{"compound": "Ru6CoNi3", "space_group": "P4mm, no. 99", "system": "-2.4% biaxial strain parallel to (001)", "method": "PBEsol", "remark": "doubtful", "max. atomic spin moment m_s [Bohr magnetons]": 0.704}
{"compound": "6H hexagonal perovskite Ba3SrTa2O9", "system": "V_Ba^{0} defect (6-fold site), cell size N_atoms = 30", "method": "r2SCAN", "max. atomic spin moment m_s [Bohr magnetons]": 0.307}
{"compound": "CrPt3", "space_group": "P6_3/mmc, no. 194", "system": "AFM ↑↓↑↓", "method": "LDA", "max. atomic spin moment m_s [Bohr magnetons]": 2.204, "expt.": "CrPt3 (Pm-3m): ordered moment 2.88 μB (for Cr, polarized neutron diffraction)"}
{"compound": "RuCuBi2O6", "space_group": "R3", "method": "HSEsol", "remark": "not the ground state", "max. atomic spin moment m_s [Bohr magnetons]": 1.642}